DFT results

According to DFT-HSE06, NaLi₃Ga₄Te₈ (P4̄) has an E_form of -0.7 eV atom⁻¹. At the DFT-r2SCAN level, Ti₄CuAl₃ (Pmma) shows an average volume per atom of 16 Å³ per atom. According to r2SCAN+SOC, electrons in the conduction band of LaTeCl (P4/nmm) (remark: The undoped crystal's own electrons and holes change the coefficient by 10 μV/K or more up to 10¹⁸ per cm³ at 900 K, and the second set's often at heavier doping and lower temperature too. Those values hang on the gap, and on giving electrons and holes the same relaxation time. r2SCAN usually makes a gap too narrow. HSE06 gives these bands a gap of 0.89 eV) has a (PF/τ)_max (300 K) of 3.1 ×10¹⁰ W/(m K² s), a (PF/τ)_max (600 K) of 8.3 ×10¹⁰ W/(m K² s) and a (PF/τ)_max (900 K) of 14 ×10¹⁰ W/(m K² s). When TaMn2 (P63/mmc) is measured, the formation enthalpy is -43 kJ/mol (by direct synthesis calorimetry). According to RPBE, TaMn2 (P63/mmc) has an E_form of -0.2 eV atom⁻¹. According to r2SCAN+rVV10, Sn₄Se₃S (Pm) has an elastic constant C46 of 0.0 GPa. At the DFT-HSE06 level, an indium-on-hafnium substitution paired with a strontium-on-hafnium substitution in monoclinic hafnium(IV) oxide (P2₁/c) (remark: the host may rearrange around In_Hf–Sr_Hf(0)) shows a metastable trap level Et − Ev (+1/0) of 0.01 eV and a metastable trap depth Ec − Et (+1/0) of 5.68 eV. At the DFT-r2SCAN level, ScTiN (Pnma) shows a volume dependence of the magnetic moment, ∂ln m/∂ln V of 0.03 and a bulk modulus of 128 GPa. At the mBEEF level, a (111)-oriented Cs₂TcBr₆ surface (Fm3̄m) (12.1 Å slab) shows a WF of 5.4 eV. At the DD-RSH-CAM level, K₂InH₅ (P4/mmm) shows a theoretical smallest direct gap of 3.849 eV. According to BLYP, Ga₅N₃P₂ (R3m) (ε_biax = +1.5% in the (0001) plane) has an electronic DOS in a window of about ±0.2 eV centered on the Fermi energy of 0.045 states/eV per atom. At the DFT-r2SCAN level, Hf4Fe3Rh (Pmmm) shows a theoretical band gap including spin-orbit coupling of 0.00 eV. According to DFT-PBEsol, InSnBi (I4mm) has an electronic DOS in a window of about ±0.2 eV centered on the Fermi energy of 0.541 states/eV per atom and a mean Fermi speed of 10.19 10⁵ m/s. At the r2SCAN+SOC level, Ag₂AuNpO₆ (C2/m) shows a valence-band spin-splitting energy of 0.00 meV, a valence-band spin-splitting coefficient α of 0.00 eV Å, a conduction-band spin splitting of 0.00 meV and a coefficient α of the linear-in-k spin splitting in the conduction band of 0.00 eV Å. According to r2SCAN+rVV10, SnBi (Imm2) has a worst-axis ρ0λ of 9.35 ×10⁻¹⁶ Ω m². According to DFT-r2SCAN, Hf₂GaC (R3m) (at a pressure of 4 GPa) (remark: doubtful: the average over energy may be far from the value at the Fermi level itself, and can even change the other way) has an electronic DOS in a window of about ±0.2 eV centered on the Fermi energy of 0.243 states/eV per atom. At the DFT-r2SCAN level, Sc2Zr (C2/c) shows a volume dependence of the magnetic moment, ∂ln m/∂ln V of 8.53 and a bulk modulus of 65.6 GPa. According to DFT-r2SCAN, HfAu₂ (I4/mmm) has a DOS at EF of 0.37 per eV per atom. At the DFT-r2SCAN level, the neutral lithium vacancy in KNaLi₂S₂ (P4mm) (24-atom supercell, referenced to the pure elements) shows an E_form of 3.4 eV. At the DFT-HSE06 level, C₄H₆N₂O₄ (P1̄) shows a theoretical smallest valence-to-conduction band separation at the same k-point of 4.80 eV and a theoretical band gap including spin-orbit coupling of 4.67 eV. According to DFT-r2SCAN, Ta₃C (R3̄c) has an E_form of -0.3 eV atom⁻¹. At the DFT-r2SCAN level, La₂MgZn₃In₄ (P4̄m2) shows an unscreened Drude ħω_p of 3.99 eV, a minimum unscreened plasma energy over polarizations of 3.18 eV, a first (lowest) plasmon energy of 11.96 eV, a −Re(ε)/Im(ε) at a wavelength of 633 nm of 0.08, a solar absorptance of an opaque sample of 41 % and a T_lum (film thickness 10 nm) of 21 %. According to DFT-r2SCAN, a cobalt-on-lithium substitution in NaLiZnO₂ (C2/m) (1 out of 6) has a net magnetic moment of the simulation cell (spin only) of 2 μ_B and a largest on-site spin moment of 2.028 μ_B. According to DFT-r2SCAN, Ag₂Au₆In (C2/m) has a 4d-projected electron count per Ag site in the occupied bands of 9.8, an EF-referenced center of mass of the occupied Ag 4d partial DOS of -4.79 eV, a 5d-projected electron count per Au site in the occupied bands of 9.8, an EF-referenced center of mass of the occupied Au 5d partial DOS of -4.47 eV, a 5s-projected electron count per In site in the occupied bands of 1.4 and an EF-referenced center of mass of the occupied In 5s partial DOS of -6.24 eV. According to DFT-HSE06, Bi2O2Te (I4/mmm) has a lowest Γ-point phonon frequency excluding acoustic modes (imaginary reported as negative) of 25.33 1/cm.